DFT results

compound; space group; case; theory; mean atomic volume [Å3/atom]; measured
Na2TcPb; P-6m2; -; r2SCAN; 25.1; -
K2GeS6O21; P-3; -; r2SCAN; 14.5; -
CuMoS2; F-43m; -; r2SCAN+rVV10; 15.2; -
YCuOSe; P4/nmm, #129; 2.5 GPa; N12; 15.4; -
Al3GaN2P2; Cmm2; -; PET-OMat-S (machine-learned potential); 15.3; -
MgInMoF6 (magnesium indium molybdenum fluoride); P-31c, #163; -; r2SCAN+U; 16.9; -
Tl2PbTe2 (thallium lead telluride); R-3m, #166; -; HSE06+D3; 32.8; -
Dy2Co7B3 (dysprosium cobalt boride); P6/mmm, #191; -; r2SCAN; 11.4; volume = 11.73 Å³/atom (diffraction)